Simulation summary

Q: What does r2SCAN and r2SCAN+rVV10 give for Sr2CaAsN (space group P4/mmm)?
A: The high-frequency dielectric constant is 8.04, the ionic dielectric constant is 48.1, the refractive index n is 2.83, the birefringence is 0.191, the reflectance R (hν < Eg) is 0.229 and the electronic part of the polarisability (αel) is 20.4 Å³ per formula unit.

Q: What does r2SCAN meta-GGA give for Ta3FeRu2 (space group P4/mmm)?
A: The D(EF) is 0.53 per eV per atom.

Task: estimate the r2SCAN meta-GGA result for Cu3ZnGe (space group P-1).
Answer: D(EF) 0.24 per eV per atom

Task: estimate the HSE06 hybrid DFT result for rhombohedral Sb2Se3 (space group R-3m).
Answer: theoretical electronic band gap 0.32 eV
Experiment gives Sb2Se3 (orthorhombic, Pnma) a band gap of 1.2 eV.

Task: estimate the r2SCAN meta-GGA result for CsSnBi (110) (space group Cmc21).
Answer: surface formation energy 0.13 J m⁻²

Q: What does r2SCAN with HSE06's shift give for amorphous Ge21Te45S34 (remark: a learned potential made the glass; this method failed a lab check: Tauc gap, between like materials)?
A: The theoretical Tauc optical gap is 0.850 eV.

Task: estimate the r2SCAN meta-GGA result for trisodium hexafluoroaluminate (Na3AlF6) (space group Immm).
Answer: theoretical density 2.84 g/cm³
Experimentally, Na3AlF6 (cryolite, monoclinic, P21/c) has a density of 2.9 g/cm³.

Task: estimate the r2SCAN meta-GGA result for Ba2SrTi3O9 (space group Amm2) (under biaxial strain of -3% in the (010) plane).
Answer: theoretical electronic band gap 2.44 eV

Task: estimate the HSE06+SOC result for p-type transport in LaAg2BiO2Se2 (space group P4mm).
Answer: thermopower at room temperature for a doping level of 1e+18 cm⁻³ 646 μV K⁻¹, thermopower at room temperature for a doping level of 1e+19 cm⁻³ 448 μV K⁻¹, thermopower at room temperature for a doping level of 1e+20 cm⁻³ 253 μV K⁻¹ and thermopower at room temperature for a doping level of 1e+21 cm⁻³ 89 μV K⁻¹

Task: estimate the r2SCAN+U result for GaCrWO6 (space group P42nm).
Answer: root mean square atomic displacement (Ga, ∥ c, 298 K) 0.054 Å, rms thermal displacement of Ga atoms normal to the c axis at 298 K 0.067 Å, root mean square atomic displacement (Cr, ∥ c, 298 K) 0.050 Å, rms thermal displacement of Cr atoms normal to the c axis at 298 K 0.056 Å, root mean square atomic displacement (W, ∥ c, 298 K) 0.048 Å and rms thermal displacement of W atoms normal to the c axis at 298 K 0.053 Å

Task: estimate the r2SCAN meta-GGA result for copper monoxide (CuO) (space group I41/a).
Answer: mean atomic volume 10.0 Å³/atom
As measured, CuO (C2/c) has a volume of 10.13 Å³/atom (diffraction).

Q: What does r2SCAN+rVV10 give for Fe2SeS (space group P4mm)?
A: The first moment of the normalized iron partial phonon density of states is 196 cm⁻¹, the first moment of the normalized selenium partial phonon density of states is 155 cm⁻¹ and the first moment of the normalized sulfur partial phonon density of states is 260 cm⁻¹.